At the r2SCAN, at 300 K with vibrations level, B20 ruthenium monosilicide shows a phonon-corrected volume V at 300 K from the r2SCAN meta-GGA of 13.11 A^3/atom.
At the r2SCAN, at 300 K with vibrations level, monoclinic BT2 in C2 shows a phonon-corrected volume V at 300 K from the r2SCAN meta-GGA of 12.92 A^3/atom. When it is measured, the volume is 12.70 Å³/atom (293 K, diffraction).
According to r2SCAN, at 300 K with vibrations, tetragonal Ga8NiSc2 in P4/mmm has a phonon-corrected volume V at 300 K from the r2SCAN meta-GGA of 16.53 A^3/atom.